Calculations on AgCoO2 (P63/mmc) with GW (G0W0@r²SCAN) yield a renormalisation factor Z at the valence-band maximum of 0.67 and a QP renormalization factor Z_CBM of 0.71.
Experimentally, Ca4Bi6O13 (Amm2) has a band gap of 2.82 eV (powder, diffuse reflectance). Calculations on Ca4Bi6O13 (Amm2, no. 38) with GW (G0W0@r²SCAN) yield a renormalisation factor Z at the valence-band maximum of 0.76, a QP renormalization factor Z_CBM of 0.81 and a calculated energy gap including spin-orbit interaction of 3.20 eV.
With GW (G0W0@r²SCAN), we obtain for Cu2MgSiTe3S (Cm, no. 8) a renormalisation factor Z at the valence-band maximum of 0.74 and a QP renormalization factor Z_CBM of 0.78.